Within PBEsol+DMFT, PtRhAl2 (Fm-3m) is found to have an electronic heat capacity coefficient γ of 6.028 mJ/(mol K²).

Within PBEsol+DMFT, NbZr2HfS8 (C222) is found to have an electronic heat capacity coefficient γ of 13.90 mJ/(mol K²).

Within PBEsol+DMFT, a (110) film of VCo (roughly 10 Å in thickness, outermost Co sites occupied by Fe) is found to have an electronic heat capacity coefficient γ of 19.372 mJ/(mol K²).

the (001) vanadium monoxide surface (VO) (P4/nmm) (film 8.9 angstroms in thickness) was studied in PBEsol+DMFT, where its electronic heat capacity coefficient γ equals 11.446 mJ/(mol K²).

the (11-20) GaPtTi surface (P6_3/mmc) (film 6.5 angstroms in thickness) was studied in PBEsol+DMFT, where its electronic heat capacity coefficient γ equals 8.832 mJ/(mol K²).

Within PBEsol+DMFT, CrRh3 (Pm-3m) is found to have an electronic heat capacity coefficient γ of 36.524 mJ/(mol K²).

Within PBEsol+DMFT, SRO (SrRuO3) (P6_3mc) (pressure: 20 GPa) is found to have an electronic heat capacity coefficient γ of 18.985 mJ/(mol K²). Experimentally, SrRuO3 (Pnma) has a Sommerfeld coefficient of 30 mJ/(mol K²) (from 1 to 7 K, by relaxation calorimetry, on a polycrystal).

Within PBEsol+DMFT, NbHf2VC4 (Pmmm) is found to have an electronic heat capacity coefficient γ of 9.240 mJ/(mol K²).

InRu2Ta (Fm-3m) (+6.75% [110]/[001] shear strain) was studied in PBEsol+DMFT, where its electronic heat capacity coefficient γ equals 0.820 mJ/(mol K²).

Within PBEsol+DMFT, FeBa3C4 (P-1) is found to have an electronic heat capacity coefficient γ of 51.592 mJ/(mol K²).

Within PBEsol+DMFT, the (100) surface of PrTiGe (P4/nmm) (8.0 Å film) is found to have an electronic heat capacity coefficient γ of 10.284 mJ/(mol K²).

NiAs-type titanium monoselenide (TiSe) (P6_3/mmc) was studied in PBEsol+DMFT, where its electronic heat capacity coefficient γ equals 4.872 mJ/(mol K²).

Within PBEsol+DMFT, RuScRb2O6 (Fm-3m) (at the lattice parameters of K2ScRuO6) is found to have an electronic heat capacity coefficient γ of 14.46 mJ/(mol K²).

Within PBEsol+DMFT, the (110) W5V4 surface (I4/mmm) (film 13.0 angstroms in thickness) is found to have an electronic heat capacity coefficient γ of 20.835 mJ/(mol K²).

Within PBEsol+DMFT, Ni2PtCo (P4/mmm) is found to have an electronic heat capacity coefficient γ of 72.68 mJ/(mol K²).

Within PBEsol+DMFT, CuPdPSeS (Cmc2_1) (at the lattice parameters of PdCuAsSeS) is found to have an electronic heat capacity coefficient γ of 3.460 mJ/(mol K²).

Within PBEsol+DMFT, RhLaSiN (P4/nmm) is found to have an electronic heat capacity coefficient γ of 2.956 mJ/(mol K²).

Au4Ni (I4/mmm) was studied in PBEsol+DMFT, where its electronic heat capacity coefficient γ equals 9.035 mJ/(mol K²).

Within PBEsol+DMFT, TiNiAs (P63/mmc) is found to have an electronic heat capacity coefficient γ of 5.460 mJ/(mol K²).

Mo2Si3C5 (R3m) (biaxial ε∥ = +1%, (0001) plane) was studied in PBEsol+DMFT, where its electronic heat capacity coefficient γ equals 11.16 mJ/(mol K²).

Within PBEsol+DMFT, Ni4La4Ge2AsP (Imm2) is found to have an electronic heat capacity coefficient γ of 16.75 mJ/(mol K²).

Within PBEsol+DMFT, the (100) surface of CaNi4Sb2 (P42/mnm) (7.5 Å film) is found to have an electronic heat capacity coefficient γ of 25.011 mJ/(mol K²).

the (11-20) ZnCuOS surface (P3m1) (film 8.3 angstroms in thickness) was studied in PBEsol+DMFT (remark: doubtful: the k-mesh, or the interpolation on it, may be too coarse), where its electronic heat capacity coefficient γ equals 5.880 mJ/(mol K²).

Within PBEsol+DMFT, AlAuNb (P-6m2) is found to have an electronic heat capacity coefficient γ of 5.397 mJ/(mol K²).